Compound  Symmetry  System  experiment  Method  Result
Ga₂HgS₂  Pnnm, orthorhombic  -  -  PET-MAD, harmonic, on a structure that the potential relaxed and DFT didn't  MLIP ratio of the top to the bottom of the first phonon gap (1 if gapless) 1.09; zero-point energy from a machine-learned potential 33.7 meV/atom; vibrational entropy at 298 K from a machine-learning potential 175.0 J/(mol K)
AlSb  Pm3̄n, cubic  -  Al0.5Sb0.5 (alloy, F-43m): standard entropy = 32.13 J/(mol K) (298 K, handbook value)  a learned potential, harmonic, on a structure that the potential relaxed and DFT didn't  MLIP ratio of the top to the bottom of the first phonon gap (1 if gapless) 1.5; zero-point energy from a machine-learned potential 36.0 meV/atom; vibrational entropy at 298 K from a machine-learning potential 67.4 J/(mol K)
GdO₆RbTi₂  Cmc2₁, orthorhombic  -  -  a learned potential, harmonic, on a structure that the potential relaxed and DFT didn't  MLIP ratio of the top to the bottom of the first phonon gap (1 if gapless) 1; zero-point energy from a machine-learned potential 63.4 meV/atom; vibrational entropy at 298 K from a machine-learning potential 200 J/(mol K)
HfN₄Ti₂  R3̄m, rhombohedral  -  -  PET-MAD, harmonic, on a structure that the potential relaxed and DFT didn't  MLIP ratio of the top to the bottom of the first phonon gap (1 if gapless) 1; zero-point energy from a machine-learned potential 74.1 meV/atom; vibrational entropy at 298 K from a machine-learning potential 123.2 J/(mol K)
Mn₃S₅Zr  C2/m, monoclinic  -  -  PET-OMat, harmonic, on a structure that the potential relaxed and DFT didn't  MLIP ratio of the top to the bottom of the first phonon gap (1 if gapless) 1.04; zero-point energy from a machine-learned potential 35.3 meV/atom; vibrational entropy at 298 K from a machine-learning potential 273.6 J/(mol K)
In₁₀Ni₃  R3̄m, rhombohedral  -  -  PET-MAD, harmonic, on a structure that the potential relaxed and DFT didn't  MLIP ratio of the top to the bottom of the first phonon gap (1 if gapless) 1.08; zero-point energy from a machine-learned potential 21.6 meV/atom; vibrational entropy at 298 K from a machine-learning potential 562 J/(mol K)
N₂S₂Y₂Zr  Pnma, orthorhombic  -  -  PET-MAD, harmonic, on a structure that the potential relaxed and DFT didn't  MLIP ratio of the top to the bottom of the first phonon gap (1 if gapless) 1.1; zero-point energy from a machine-learned potential 53.5 meV/atom; vibrational entropy at 298 K from a machine-learning potential 166.6 J/(mol K)
La3ScGe3  P21/c  -  -  PET-MAD, harmonic, on a structure that the potential relaxed and DFT didn't  MLIP ratio of the top to the bottom of the first phonon gap (1 if gapless) 1.06; zero-point energy from a machine-learned potential 21.9 meV/atom; vibrational entropy at 298 K from a machine-learning potential 291.9 J/(mol K)
CaO₆Pb₂Sr  R3, rhombohedral  -  -  a learned potential, harmonic, on a structure that the potential relaxed and DFT didn't  MLIP ratio of the top to the bottom of the first phonon gap (1 if gapless) 1.04; zero-point energy from a machine-learned potential 55.8 meV/atom; vibrational entropy at 298 K from a machine-learning potential 231 J/(mol K)
AuSrTa₃  Pmma, orthorhombic  -  -  PET-MAD, harmonic, on a structure that the potential relaxed and DFT didn't  MLIP ratio of the top to the bottom of the first phonon gap (1 if gapless) 1; zero-point energy from a machine-learned potential 18.1 meV/atom; vibrational entropy at 298 K from a machine-learning potential 229.0 J/(mol K)
AgBiO₄Ru  Pnma, orthorhombic  -  -  PET-OMat, harmonic, on a structure that the potential relaxed and DFT didn't  MLIP ratio of the top to the bottom of the first phonon gap (1 if gapless) 1.05; zero-point energy from a machine-learned potential 48.4 meV/atom; vibrational entropy at 298 K from a machine-learning potential 198.8 J/(mol K)
C₃Cr₄Nb  R3̄m, rhombohedral  -  -  a learned potential, harmonic, on a structure that the potential relaxed and DFT didn't  MLIP ratio of the top to the bottom of the first phonon gap (1 if gapless) 1.62; zero-point energy from a machine-learned potential 71.8 meV/atom; vibrational entropy at 298 K from a machine-learning potential 137.6 J/(mol K)
BGdO₃  Pnma, orthorhombic  -  -  a learned potential, harmonic, on a structure that the potential relaxed and DFT didn't  MLIP ratio of the top to the bottom of the first phonon gap (1 if gapless) 1.49; zero-point energy from a machine-learned potential 93.8 meV/atom; vibrational entropy at 298 K from a machine-learning potential 89.0 J/(mol K)
HfZn₄Zr₅  P4/mmm, tetragonal  -  -  a learned potential, harmonic, on a structure that the potential relaxed and DFT didn't  MLIP ratio of the top to the bottom of the first phonon gap (1 if gapless) 1; zero-point energy from a machine-learned potential 26.7 meV/atom; vibrational entropy at 298 K from a machine-learning potential 366 J/(mol K)
Ag₂RhSe₅Si  P2₁/m, monoclinic  -  -  PET-MAD, harmonic, on a structure that the potential relaxed and DFT didn't  MLIP ratio of the top to the bottom of the first phonon gap (1 if gapless) 1.07; zero-point energy from a machine-learned potential 29.5 meV/atom; vibrational entropy at 298 K from a machine-learning potential 351.9 J/(mol K)
As₃ScW  Cm, monoclinic  -  -  PET-MAD, harmonic, on a structure that the potential relaxed and DFT didn't  MLIP ratio of the top to the bottom of the first phonon gap (1 if gapless) 1; zero-point energy from a machine-learned potential 31.1 meV/atom; vibrational entropy at 298 K from a machine-learning potential 165.0 J/(mol K)
N₄SiSr₂Zn₂  C2/c, monoclinic  -  -  PET-MAD, harmonic, on a structure that the potential relaxed and DFT didn't  MLIP ratio of the top to the bottom of the first phonon gap (1 if gapless) 1.04; zero-point energy from a machine-learned potential 63.2 meV/atom; vibrational entropy at 298 K from a machine-learning potential 206.1 J/(mol K)
CuMo₂O₇  P1̄, triclinic  -  -  a learned potential, harmonic, on a structure that the potential relaxed and DFT didn't  MLIP ratio of the top to the bottom of the first phonon gap (1 if gapless) 1.02; zero-point energy from a machine-learned potential 73.0 meV/atom; vibrational entropy at 298 K from a machine-learning potential 195 J/(mol K)
AgInTi₄  Cmmm, orthorhombic  element: Ti  -  a learned potential, harmonic, on a structure that the potential relaxed and DFT didn't  MLIP ratio of the top to the bottom of the first phonon gap (1 if gapless) 1; zero-point energy from a machine-learned potential 33.3 meV/atom; vibrational entropy at 298 K from a machine-learning potential 189.6 J/(mol K); titanium phonon band centre from a machine-learned interatomic potential 211 cm⁻¹; rms displacement of Ti along one axis at 298 K from a machine-learned potential 0.077 Å
BaGe₂Pt₃  P6/mmm, hexagonal  -  -  a learned potential, harmonic, on a structure that the potential relaxed and DFT didn't  MLIP ratio of the top to the bottom of the first phonon gap (1 if gapless) 1; zero-point energy from a machine-learned potential 20.8 meV/atom; vibrational entropy at 298 K from a machine-learning potential 270.6 J/(mol K)
Co₃Si₅  R3̄m, rhombohedral  -  -  PET-MAD, harmonic, on a structure that the potential relaxed and DFT didn't  MLIP ratio of the top to the bottom of the first phonon gap (1 if gapless) 1.06; zero-point energy from a machine-learned potential 52.8 meV/atom; vibrational entropy at 298 K from a machine-learning potential 165.6 J/(mol K)
Y5Mg4Ru4  I4/mmm  element: Ru  -  a learned potential, harmonic, on a structure that the potential relaxed and DFT didn't  MLIP ratio of the top to the bottom of the first phonon gap (1 if gapless) 1; zero-point energy from a machine-learned potential 27.7 meV/atom; vibrational entropy at 298 K from a machine-learning potential 459 J/(mol K); ruthenium phonon band centre from a machine-learned interatomic potential 129 cm⁻¹
GeInSb  P3, trigonal  -  -  a learned potential, harmonic, on a structure that the potential relaxed and DFT didn't  MLIP ratio of the top to the bottom of the first phonon gap (1 if gapless) 1; zero-point energy from a machine-learned potential 26.5 meV/atom; vibrational entropy at 298 K from a machine-learning potential 118.8 J/(mol K)
BaNa₂O₄Si  I4̄2m, tetragonal  -  -  a learned potential, harmonic, on a structure that the potential relaxed and DFT didn't  MLIP ratio of the top to the bottom of the first phonon gap (1 if gapless) 1.05; zero-point energy from a machine-learned potential 67.4 meV/atom; vibrational entropy at 298 K from a machine-learning potential 174.4 J/(mol K)
C₂LaSc  C2/m, monoclinic  -  -  PET-MAD, harmonic, on a structure that the potential relaxed and DFT didn't  MLIP ratio of the top to the bottom of the first phonon gap (1 if gapless) 2.98; zero-point energy from a machine-learned potential 55.8 meV/atom; vibrational entropy at 298 K from a machine-learning potential 101.6 J/(mol K)
N₅WY₃  Pnma, orthorhombic  -  -  PET-MAD, harmonic, on a structure that the potential relaxed and DFT didn't  MLIP ratio of the top to the bottom of the first phonon gap (1 if gapless) 1.13; zero-point energy from a machine-learned potential 63.4 meV/atom; vibrational entropy at 298 K from a machine-learning potential 197.1 J/(mol K)
KBa5Hf5NbO18  Pmmm  -  -  a learned potential, harmonic, on a structure that the potential relaxed and DFT didn't  MLIP ratio of the top to the bottom of the first phonon gap (1 if gapless) 1.07; zero-point energy from a machine-learned potential 54.9 meV/atom; vibrational entropy at 298 K from a machine-learning potential 729 J/(mol K)
Hf₄NiSi  I422, tetragonal  -  -  a learned potential, harmonic, on a structure that the potential relaxed and DFT didn't  MLIP ratio of the top to the bottom of the first phonon gap (1 if gapless) 1.15; zero-point energy from a machine-learned potential 27.5 meV/atom; vibrational entropy at 298 K from a machine-learning potential 225.6 J/(mol K)
Ho2MgGeO6  P21/c  -  -  a learned potential, harmonic, on a structure that the potential relaxed and DFT didn't  MLIP ratio of the top to the bottom of the first phonon gap (1 if gapless) 1.05; zero-point energy from a machine-learned potential 68.5 meV/atom; vibrational entropy at 298 K from a machine-learning potential 183 J/(mol K)
HfMn₃N₅Sr  P4/nmm, tetragonal  -  -  PET-OMat, harmonic, on a structure that the potential relaxed and DFT didn't  MLIP ratio of the top to the bottom of the first phonon gap (1 if gapless) 1; zero-point energy from a machine-learned potential 59.2 meV/atom; vibrational entropy at 298 K from a machine-learning potential 209 J/(mol K)
Sc3Sb2Se  Immm  -  -  a learned potential, harmonic, on a structure that the potential relaxed and DFT didn't  MLIP ratio of the top to the bottom of the first phonon gap (1 if gapless) 1; zero-point energy from a machine-learned potential 29.1 meV/atom; vibrational entropy at 298 K from a machine-learning potential 209.4 J/(mol K)
Sc3Se5  P-1  -  -  PET-MAD, harmonic, on a structure that the potential relaxed and DFT didn't  MLIP ratio of the top to the bottom of the first phonon gap (1 if gapless) 1; zero-point energy from a machine-learned potential 29.3 meV/atom; vibrational entropy at 298 K from a machine-learning potential 278.4 J/(mol K)